Computed values

We ran SCAN on spinel manganese thiochromite in Fd-3m, no. 227 and found that its Mn spin moment is 4.09 μ_B and its Cr spin moment is 2.61 μ_B. In experiments on it, the ordered moment is 4.7 μB (powder, for Mn, 4.2 K, neutron diffraction) and the ordered moment is 3 μB (powder, for Cr, 4.2 K, neutron diffraction).